When MnCo4Fe4 (I4/mmm) is calculated with r²SCAN (remark: doubtful: it relaxed to a cell whose proportions differ from the given one's by over 8%), the magnetization M is 2.46 Bohr magnetons per atom. When Mn3Co4Al (Im-3m) is calculated with r²SCAN, the magnetization M is 1.51 Bohr magnetons per atom. When Cu2OF2 (Ibam) is calculated with r2SCAN+U, the magnetization M is 0.00 Bohr magnetons per atom. We ran GGA-PBEsol on FeAgNi (I4mm) (lattice parameters set to FeRhNi values) and found that its magnetization M is 1.05 Bohr magnetons per atom. We ran r2SCAN+rVV10 on ScPu2Cl6 (C2/m) and found that its magnetization M is 1.44 Bohr magnetons per atom. When wurtzite MgS (P6_3mc) is calculated with r²SCAN, the magnetization M is 0.00 Bohr magnetons per atom. We ran r²SCAN on Rb2CaNpO6 (Fm-3m) and found that its magnetization M is 0.10 Bohr magnetons per atom. When CsKMoOF5 (Imm2) (under biaxial strain of +2% in the (010) plane) is calculated with BEEF-vdW, the magnetization M is 0.11 Bohr magnetons per atom. We ran r²SCAN on Tl2RuF6 (C2/m) and found that its magnetization M is 0.00 Bohr magnetons per atom. When Rb2PbCoO4 (I-4) is calculated with r2SCAN+U, the magnetization M is 0.38 Bohr magnetons per atom. We ran r2SCAN+U on low-temperature 4H-SrMnO3 and found that its magnetization M is 0.00 Bohr magnetons per atom. When Cd3TeO5 (P3_121) is calculated with r2SCAN+rVV10, the magnetization M is 0.00 Bohr magnetons per atom. When Rb2PuO4 (I4/mmm) is calculated with r²SCAN, the magnetization M is 0.00 Bohr magnetons per atom. We ran optB88-vdW on CoPt3 (R-3m) and found that its magnetization M is 0.70 Bohr magnetons per atom. In experiments on Co0.25Pt0.75 (Pm-3m), the saturation moment per atom is 0.7 μB. When TiCoSn (F-43m) is calculated with BLYP, the magnetization M is 0.26 Bohr magnetons per atom. When TiCoSn (F-43m) is measured, the saturation moment per atom is 0.119 μB (C1_b half-Heusler). We ran r2SCAN+U on scheelite-type BaMoO4 and found that its magnetization M is 0.00 Bohr magnetons per atom. When PbTaSe2 (P-6m2) is calculated with r2SCANh, the magnetization M is 0.05 Bohr magnetons per atom. We ran r²SCAN on a (101) film of Fe3Pt2Pd (about 10 Å thick ({301} on the underlying tetragonal axes), with Co for the outermost Pt) and found that its magnetization M is 1.90 Bohr magnetons per atom. We ran GGA-PBEsol on Co3Ni3Sn2 (R3m) and found that its magnetization M is 0.49 Bohr magnetons per atom. We ran r2SCAN+U+rVV10 on Rb3LiMn2Br8 (P-3m1) and found that its magnetization M is 0.00 Bohr magnetons per atom. When orthorhombic GdMn2O5 is calculated with r2SCAN+U, the magnetization M is 0.00 Bohr magnetons per atom. When LiYbFeF6 (P-1) is calculated with r2SCAN+U, the magnetization M is 0.00 Bohr magnetons per atom. We ran r²SCAN on DyIr2Si2 (P4/nmm) (remark: 4f moments left out) and found that its magnetization M is 0.00 Bohr magnetons per atom. When SrMn2Sb2 (I4/mmm) (under 0.5 GPa) is calculated with r2SCAN+rVV10, the magnetization M is 0.00 Bohr magnetons per atom.